DFT results

Pt8In2As [#123]; r2SCAN, harmonic; harmonic vibrational entropy at 298 K from r2SCAN 455 J/(mol K); highest Γ-point phonon frequency without LO-TO splitting (r2SCAN) 226 1/cm; most negative vibrational frequency with the r2SCAN meta-GGA (0 if all frequencies are real) 0 1/cm; lowest zone-centre optical mode frequency calculated with r2SCAN (negative if imaginary) 49 1/cm; phonon DOS centroid (r2SCAN) 119 1/cm; zero-point energy (ZPE) calculated with r2SCAN 22.1 meV per atom
La2Zn4GaGe3 [#115]; DFT-r2SCAN; energy above hull (E_hull) 15 meV per atom; atomization energy per atom 3.37 eV atom⁻¹; total DOS at the Fermi energy 0.18 per eV per atom; band-structure Sommerfeld coefficient γ_band 4.2 mJ/(mol K²); theoretical density 6.98 g/cm³
MgSi [#63]; DFT-r2SCAN; energy above hull (E_hull) 144 meV per atom; atomization energy per atom 3.20 eV atom⁻¹; total DOS at the Fermi energy 0.31 per eV per atom; band-structure Sommerfeld coefficient γ_band 1.46 mJ/(mol K²); theoretical density 2.34 g/cm³
Rh2AlSi [#63]; DFT-r2SCAN; energy above hull (E_hull) 102 meV per atom; atomization energy per atom 5.69 eV atom⁻¹; total DOS at the Fermi energy 0.31 per eV per atom; band-structure Sommerfeld coefficient γ_band 2.92 mJ/(mol K²); theoretical density 8.06 g/cm³
LaRhGe3 [Fmm2]; PBEsol+DMFT; linear specific heat coefficient γ 3.530 mJ/(mol K²) [expt.: LaRhGe3 (I4mm): Sommerfeld coefficient = 4.92 mJ/(mol K²) (by heat capacity, on a single crystal)]
Y3Al4 [#63]; DFT-r2SCAN; energy above hull (E_hull) 58 meV per atom; atomization energy per atom 4.28 eV atom⁻¹; total DOS at the Fermi energy 0.71 per eV per atom; band-structure Sommerfeld coefficient γ_band 11.69 mJ/(mol K²); theoretical density 3.78 g/cm³
CdI2-type SnSe2; r2SCAN+rVV10; equilibrium volume at room temperature 26.60 Å^3/atom; crystal density (300 K) 5.76 g/cm³; B_static 25 GPa; bulk modulus at 0 K 24 GPa; bulk modulus at room temperature 22 GPa; constant-pressure heat capacity at room temperature 72.3 J/(mol K) [expt.: volume = 25.73 Å³/atom (diffraction), density = 6.01 g/cm³ (trigonal), heat capacity = 76.7 J/(mol K) (298.15 K)]
SrAl2S4 [#97]; PET-OMAD-S (machine-learned potential); lowest zone-center optical phonon frequency (negative if imaginary) 61.72 1/cm; isotropically averaged linear thermal expansion coefficient (TEC) at room temperature 11.26 10⁻⁶/K; CTE perpendicular to c at room temperature 12.45 10⁻⁶/K; αc at room temperature 8.880 10⁻⁶/K; average Grüneisen parameter at room temperature 0.794; isobaric heat capacity Cp at room temperature 153.93 J/(mol K)
Ti6CuNi [#123]; PBEsol+DMFT; linear specific heat coefficient γ 23.960 mJ/(mol K²)
ScRhSb2 [#164]; DFT-r2SCAN; energy above hull (E_hull) 65 meV per atom; atomization energy per atom 4.44 eV atom⁻¹; total DOS at the Fermi energy 0.40 per eV per atom; band-structure Sommerfeld coefficient γ_band 3.72 mJ/(mol K²); theoretical density 7.32 g/cm³; formation energy per atom including spin-orbit coupling -0.795 eV atom⁻¹
Ba6IrPt2 [#148]; DFT-r2SCAN; energy above hull (E_hull) 60 meV per atom; atomization energy per atom 3.92 eV atom⁻¹; total DOS at the Fermi energy 0.69 per eV per atom; band-structure Sommerfeld coefficient γ_band 14.67 mJ/(mol K²); theoretical density 5.83 g/cm³; formation energy per atom including spin-orbit coupling -0.460 eV atom⁻¹
CrWB2 [#109]; PBEsol+DMFT; linear specific heat coefficient γ 5.488 mJ/(mol K²)
Fe3Ge2 [R-3m]; DFT-r2SCAN; S_vib at 50 K 8.5 J/(mol K); S_vib at 100 K 39.0 J/(mol K); S_vib at 200 K 100.5 J/(mol K); S_vib at 298 K 144.5 J/(mol K); S_vib at 600 K 228.0 J/(mol K); S_vib at 1000 K 290.5 J/(mol K)
MoZnO2 [#166]; PBEsol+DMFT; linear specific heat coefficient γ 4.448 mJ/(mol K²)
TaV2Mo2 [#166]; DFT-r2SCAN; energy above hull (E_hull) 46 meV per atom; atomization energy per atom 5.83 eV atom⁻¹; total DOS at the Fermi energy 0.80 per eV per atom; band-structure Sommerfeld coefficient γ_band 9.35 mJ/(mol K²); theoretical density 10.42 g/cm³; formation energy per atom including spin-orbit coupling -0.119 eV atom⁻¹
SrPt2 [#227]; DFT-r2SCAN; heat capacity Cv at 50 K 35.7 J/(mol K); heat capacity Cv at 100 K 60.0 J/(mol K); heat capacity Cv at 200 K 70.5 J/(mol K); heat capacity Cv at 298 K 72.9 J/(mol K); heat capacity Cv at 600 K 74.4 J/(mol K); heat capacity Cv at 1000 K 74.7 J/(mol K)
Ba2PdGe3 [#69]; DFT-r2SCAN; energy above hull (E_hull) 0.0 meV per atom; atomization energy per atom 4.04 eV atom⁻¹; total DOS at the Fermi energy 0.54 per eV per atom; band-structure Sommerfeld coefficient γ_band 7.56 mJ/(mol K²); theoretical density 6.10 g/cm³
Na4BeAlSi4O12Cl [#82]; DFT-r2SCAN; S_vib at 50 K 25 J/(mol K); S_vib at 100 K 101 J/(mol K); S_vib at 200 K 262 J/(mol K); S_vib at 298 K 398 J/(mol K); S_vib at 600 K 713 J/(mol K); S_vib at 1000 K 980 J/(mol K)
ordered ZrGe0.5Si0.5 [#11]; DFT-r2SCAN; energy above hull (E_hull) 0.0 meV per atom; atomization energy per atom 5.91 eV atom⁻¹; total DOS at the Fermi energy 0.20 per eV per atom; band-structure Sommerfeld coefficient γ_band 0.94 mJ/(mol K²); theoretical density 6.45 g/cm³
Sc5ZrSb6 [#12]; r2SCAN+rVV10; energy above hull (E_hull) 9 meV per atom; atomization energy per atom 4.72 eV atom⁻¹; total DOS at the Fermi energy 0.25 per eV per atom; band-structure Sommerfeld coefficient γ_band 7.1 mJ/(mol K²); theoretical density 5.80 g/cm³; formation energy per atom including spin-orbit coupling -1.073 eV atom⁻¹
K2SnNbO6 [#225]; DFT-r2SCAN; lowest zone-center optical phonon frequency (negative if imaginary) 160.0 1/cm; isotropically averaged linear thermal expansion coefficient (TEC) at room temperature 6.261 10⁻⁶/K; average Grüneisen parameter at room temperature 1.183; isobaric heat capacity Cp at room temperature 209.7 J/(mol K); S at 298.15 K 219.1 J/(mol K)
δ′-NbN; DFT-PBEsol; lowest zone-center optical phonon frequency (negative if imaginary) 176.6 1/cm; isotropically averaged linear thermal expansion coefficient (TEC) at room temperature 4.720 10⁻⁶/K; CTE perpendicular to c at room temperature 6.176 10⁻⁶/K; αc at room temperature 1.809 10⁻⁶/K; average Grüneisen parameter at room temperature 1.651; isobaric heat capacity Cp at room temperature 37.18 J/(mol K) [expt.: NbN (phase not stated): linear thermal expansion coefficient = 10.1 10⁻⁶/K (293 to 543 K), heat capacity = 38.99 J/(mol K) (298.15 K)]
Ca2MnGeO6 [#14]; r2SCAN+U; S_vib at 50 K 5 J/(mol K); S_vib at 100 K 30 J/(mol K); S_vib at 200 K 103 J/(mol K); S_vib at 298 K 171 J/(mol K); S_vib at 600 K 321 J/(mol K); S_vib at 1000 K 442 J/(mol K)
MoPt2-type VPt2 [#71], (010)-plane biaxial strain: -2.25%, cell clamped out of plane; PBEsol+DMFT; linear specific heat coefficient γ 5.406 mJ/(mol K²)